DFT results

YIn5Bi2O14 [C2/m]
functional: evGW@r2SCAN
theoretical band gap: 1.65 eV

SrAuO2 [C2/m]
functional: GGA-PBEsol
remark: without LO-TO splitting
highest zone-center phonon: 586 cm-1

Ac4FeOS6 [Cm]
functional: r²SCAN
magnetic moment: 0.00 μB/atom

BaCF [C2/m], +2.4% isotropic strain within the (001) plane
functional: GGA-PBEsol
lowest optical phonon at the zone centre (negative if imaginary): 54.00 cm⁻¹
mean electronic relative permittivity: 2.966
long-wavelength refractive index (mean over directions): 1.722

Ca(O2)2 [P2/m]
functional: r2SCAN+rVV10
elastic constant (C46): -3.4 GPa

MgPtSi [P4/nmm]
functional: AM05
density of states within about 0.2 eV of the Fermi level: 0.524 states/eV per atom

Ba(BF4)2 [C2/m]
functional: r²SCAN
gap slope with pressure: 118 meV/GPa
theoretical gap slope with log volume: -4.68 eV
theoretical least direct gap slope with log volume: -4.34 eV
hydrostatic bulk modulus: 39.5 GPa

YTaN2O(010) slab [Pmc21], d_slab = 10.9 Å
functional: r²SCAN
theoretical smallest direct gap: 2.354 eV
lab value: bulk YTaN2O (alloy, Pnma): band gap = 2.1 eV (diffuse reflectance)

CdZnO2 [R3m], substitutional Se on the O site (Se_{O}) (next to 3 Cd and 1 Zn), site fraction 1/16
functional: r²SCAN
lattice constant a: 3.397 Å
lattice constant c: 34.65 Å
mean distance from the doped site to its 4 nearest neighbours: 2.442 Å
change in volume per atom: 3.903 %

molybdenum ditelluride (0001) [P63/mmc]/tungsten disulfide (0001) [P63/mmc] stack, lattice match 2
functional: r2SCAN+rVV10
work of separation: 0.310 J/m²
shortest distance across: 3.60 Å
interface dipole: -0.0662 eV

CuH(11-20) slab [P63mc], d_slab = 5.7 Å
functional: LDA
surface electron affinity: 3.79 eV

Ba4Hf3S10 [I4/mmm], hole-type charge carriers
functional: HSE06 with spin–orbit coupling
Seebeck coefficient at 300 K (doping 1e+18 per cm³): 633 μV/K
Seebeck coefficient at 300 K (doping 1e+19 per cm³): 436 μV/K
Seebeck coefficient at 300 K (doping 1e+20 per cm³): 254 μV/K
Seebeck coefficient at 300 K (doping 1e+21 per cm³): 97 μV/K